Calculated properties

crystal  symmetry  system  method  volume [Å³/atom]  measured
VNi2Si2  No. 139  -  r2SCAN meta-GGA  12.3  -
RbBr  No. 160  -  MS0  42.1  RbBr (Fm-3m): volume = 40.65 Å³/atom (diffraction)
SrCaPd2Al4  No. 38  -  r2SCAN meta-GGA  21.4  -
GaO  No. 71  -  r2SCAN meta-GGA  13.5  -
Co5Ga4Al  No. 123  ε_[110] = -1.5%, uniaxial  HSE06 hybrid DFT  11.3  -
PbSi7C3Ge5  No. 160  pressure: 12 GPa  HSE12  16.2  -
ScRh3Si2  No. 191  -  r2SCAN meta-GGA  15.3  -
GaAl3As3P  Pmm2  -  PET-MAD-S 1.6 (machine-learned potential)  22.3  -
GaAl3N4  No. 156  ε_[0001] = +2.4%, uniaxial  PET-MAD-S 1.6 (machine-learned potential)  10.8  -
Cd2SeTe  No. 160  -  r2SCAN meta-GGA  32.0  -
LiCuCO3  No. 14  -  r2SCAN meta-GGA  9.7  -
Ag2MoBr6  No. 148  -  r2SCAN+rVV10  26.9  -
Ba3FeSbO7  Cmcm  -  r2SCAN+U  14.8  -
Hg2Tl4SeO  No. 10  -  DFT (PBEsol)  27.2  -
TiTa2Ge6  No. 21  -  PET-OMAD-S (machine-learned potential)  15.7  -
SrIBr  No. 62  -  DFT (PBEsol)  32.1  -
Ir2In3  No. 164  -  HSE06 hybrid DFT  19.3  -
Mg3SnBr8  No. 166  -  r2SCAN+rVV10  28.7  -
V3NiAl  No. 11  -  r2SCAN meta-GGA  13.0  -
Cs3Ca2At2Cl5  No. 139  -  r2SCAN+rVV10  36.5  -
VOTe  No. 59  -  r2SCAN+rVV10  17.5  -
LiNiGa6  No. 123  -  MACE-MPA-0 (machine-learned potential)  18.0  -
Si2CGe  No. 186  -  PET-MAD-S 1.6 (machine-learned potential)  15.2  -
MnRh2O6  No. 136  -  r2SCAN+U  10.0  -
YC  No. 194  -  r2SCAN meta-GGA  16.7  -
Sr3Mg2Ag2Bi4  No. 164  (0001) biaxial strain, ε = -2.4%  DFT (PBEsol)  29.3  -
YUO4  No. 166  -  r2SCAN+U  12.8  -
Cu3Mo2O9  No. 62  -  r2SCAN+U  13.9  volume = 13.74 Å³/atom (diffraction)
MgPtH4  No. 71  -  OFR2  9.8  -
Cs2RbMg3H9  No. 166  -  SevenNet-0 (machine-learned potential)  16.4  -
BaCdGeSe4  Ama2  -  r2SCAN+rVV10  29.8  -
Ti4Mo  I4/m  -  HSE06 hybrid DFT  16.9  -